Calculated properties

[r2SCAN meta-GGA] Cs2Pb(NO3)2Cl2 [I41/amd]: electronic permittivity = 3.00, ionic permittivity = 10.8, refractive index = 1.73, birefringence = 0.061, reflectance below the gap = 0.072, electronic polarisability = 25.6 Å³ per formula unit
[HSE06 hybrid DFT] PdZrF₆ [R3̄]: electronic permittivity = 2.39, refractive index = 1.55, birefringence = 0.030, reflectance below the gap = 0.046, electronic polarisability = 9.31 Å³ per formula unit
[r2SCAN meta-GGA] Bi₄O₄Se₃ [Amm2] (remark: has imaginary modes): electronic permittivity = 11.1, refractive index = 3.33, birefringence = 0.776, reflectance below the gap = 0.289, electronic polarisability = 40.2 Å³ per formula unit, highest polar longitudinal frequency = 469 cm-1
[HSE06 hybrid DFT] LuTa₇O₁₉ [P6̄c2]: electronic permittivity = 4.68, refractive index = 2.16, birefringence = 0.049, reflectance below the gap = 0.135, electronic polarisability = 43.5 Å³ per formula unit
[HSE06 hybrid DFT] Y₃CuO₆ [P1̄]: electronic permittivity = 4.51, refractive index = 2.12, birefringence = 0.371, reflectance below the gap = 0.129, electronic polarisability = 16.6 Å³ per formula unit
[HSE06 hybrid DFT] MgSn(SO₄)₂ [C2/m]: electronic permittivity = 2.90, refractive index = 1.70, birefringence = 0.036, reflectance below the gap = 0.067, electronic polarisability = 14.5 Å³ per formula unit
[HSE06 hybrid DFT] Ba₅Ga₄Se₁₀ [Fmm2]: electronic permittivity = 6.06, refractive index = 2.46, birefringence = 0.074, reflectance below the gap = 0.178, electronic polarisability = 80.6 Å³ per formula unit
[r2SCAN and r2SCAN+rVV10] TiGeTe6 [C2/m]: electronic permittivity = 22.7, ionic permittivity = 20.8, refractive index = 4.77, birefringence = 2.522, reflectance below the gap = 0.427, electronic polarisability = 50.0 Å³ per formula unit
[r2SCAN+U and HSE06] MnTi4(PO4)6 [R-3]: electronic permittivity = 3.30, ionic permittivity = 8.98, refractive index = 1.82, birefringence = 0.021, reflectance below the gap = 0.084, electronic polarisability = 46.3 Å³ per formula unit
[HSE06 hybrid DFT] In₂Te₂S [Imm2]: electronic permittivity = 7.41, refractive index = 2.72, birefringence = 0.196, reflectance below the gap = 0.214, electronic polarisability = 26.6 Å³ per formula unit
[r2SCAN and r2SCAN+rVV10] Sr₂ZnP₂ [Cmc2₁]: electronic permittivity = 8.26, ionic permittivity = 8.39, refractive index = 2.87, birefringence = 0.077, reflectance below the gap = 0.234, electronic polarisability = 21.1 Å³ per formula unit
[HSE06 hybrid DFT] magnesium zirconium trioxide [R3c]: electronic permittivity = 3.82, refractive index = 1.95, birefringence = 0.036, reflectance below the gap = 0.104, electronic polarisability = 6.64 Å³ per formula unit
[HSE06 hybrid DFT] Tl₂ZnI₄ [P2₁]: electronic permittivity = 4.82, refractive index = 2.20, birefringence = 0.052, reflectance below the gap = 0.140, electronic polarisability = 36.2 Å³ per formula unit
[HSE06 hybrid DFT] yttrium thiophosphate [I4₁/acd]: electronic permittivity = 5.20, refractive index = 2.28, birefringence = 0.081, reflectance below the gap = 0.152, electronic polarisability = 19.2 Å³ per formula unit
[r2SCAN meta-GGA] LiMo2O5(AsO4) [Pmmn]: electronic permittivity = 3.33, ionic permittivity = 4.95, refractive index = 1.82, birefringence = 0.190, reflectance below the gap = 0.085, electronic polarisability = 19.2 Å³ per formula unit
[HSE06 hybrid DFT] Ca₂MnTaO₆ [P2₁/m]: electronic permittivity = 4.52, refractive index = 2.13, birefringence = 0.159, reflectance below the gap = 0.130, electronic polarisability = 15.2 Å³ per formula unit
[HSE06 hybrid DFT] Na₃ReO₅ [P3₁21]: electronic permittivity = 2.90, refractive index = 1.70, birefringence = 0.012, reflectance below the gap = 0.068, electronic polarisability = 10.9 Å³ per formula unit
[r2SCAN and r2SCAN+rVV10] AgBi₂SbS₆ [R3]: electronic permittivity = 10.9, ionic permittivity = 19.8, refractive index = 3.31, birefringence = 0.185, reflectance below the gap = 0.287, electronic polarisability = 44.3 Å³ per formula unit
[r2SCAN and r2SCAN+rVV10] SnSO4 [P-1]: electronic permittivity = 3.57, ionic permittivity = 17.9, refractive index = 1.89, birefringence = 0.085, reflectance below the gap = 0.095, electronic polarisability = 9.27 Å³ per formula unit
[HSE06 hybrid DFT] silver hexafluorogermanate [P2₁/c]: electronic permittivity = 2.29, refractive index = 1.51, birefringence = 0.011, reflectance below the gap = 0.042, electronic polarisability = 9.18 Å³ per formula unit
[r2SCAN and HSE06] Zn₃MnS₄ [P3m1]: electronic permittivity = 5.12, ionic permittivity = 2.95, refractive index = 2.26, birefringence = 0.012, reflectance below the gap = 0.150, electronic polarisability = 22.1 Å³ per formula unit
[r2SCAN+U and HSE06] In₂MoSbO₈ [Cmmm]: electronic permittivity = 4.63, ionic permittivity = 13.8, refractive index = 2.15, birefringence = 0.314, reflectance below the gap = 0.134, electronic polarisability = 19.1 Å³ per formula unit
[HSE06 hybrid DFT] BaCa₆V₄O₁₇ [R3̄m]: electronic permittivity = 3.40, refractive index = 1.84, birefringence = 0.015, reflectance below the gap = 0.088, electronic polarisability = 42.0 Å³ per formula unit
[r2SCAN meta-GGA] CaSiAs₂ [I4̄2d]: electronic permittivity = 9.46, ionic permittivity = 15.3, refractive index = 3.07, birefringence = 0.131, reflectance below the gap = 0.259, electronic polarisability = 17.0 Å³ per formula unit
[HSE06 hybrid DFT] Hg₃S₂F₂ [I2₁3]: electronic permittivity = 4.88, refractive index = 2.21, birefringence = 0.000, reflectance below the gap = 0.142, electronic polarisability = 18.4 Å³ per formula unit
[HSE06 hybrid DFT] CoMnS₃ [P1̄]: electronic permittivity = 13.4, refractive index = 3.66, birefringence = 0.690, reflectance below the gap = 0.326, electronic polarisability = 15.8 Å³ per formula unit
[r2SCAN and HSE06] Ca₃Cu₃(PO₄)₄ [P2₁/c]: electronic permittivity = 2.90, refractive index = 1.70, birefringence = 0.077, reflectance below the gap = 0.068, electronic polarisability = 29.4 Å³ per formula unit, highest polar longitudinal frequency = 1186 cm-1
[r2SCAN meta-GGA] Mg2GeO4 [Imma]: electronic permittivity = 3.17, ionic permittivity = 6.15, refractive index = 1.78, birefringence = 0.087, reflectance below the gap = 0.079, electronic polarisability = 7.24 Å³ per formula unit [expt.: Mg2GeO4 (Fd-3m): refractive index = 1.769 (powder, at 589 nm, grain immersion in white light)]
[r2SCAN meta-GGA] K4CaU3O12 [Im-3m] (remark: has imaginary modes): electronic permittivity = 4.12, ionic permittivity = 10.4, refractive index = 2.03, birefringence = 0.000, reflectance below the gap = 0.116, electronic polarisability = 38.8 Å³ per formula unit
[HSE06 hybrid DFT] baddeleyite (zirconium(IV) oxide): electronic permittivity = 4.53, refractive index = 2.13, birefringence = 0.085, reflectance below the gap = 0.130, electronic polarisability = 4.57 Å³ per formula unit [expt.: refractive index = 2.15 (monoclinic), size of the birefringence = 0.07 (baddeleyite, single crystal, at 589 nm); ZrO2 (phase not stated): electronic permittivity = 4.8 (refractive index squared)]
[HSE06 hybrid DFT] BaAlSi5O2N7 [P1]: electronic permittivity = 3.66, lowest optical vibration at Γ = 52 cm⁻¹, highest vibration at Γ, with the longitudinal shift = 1194 cm⁻¹
[r2SCAN+U and PBEsol+U] KW3Cl9 [P-31m]: electronic permittivity = 3.55, ionic permittivity = 2.70, refractive index = 1.88, birefringence = 0.022, reflectance below the gap = 0.094, electronic polarisability = 37.0 Å³ per formula unit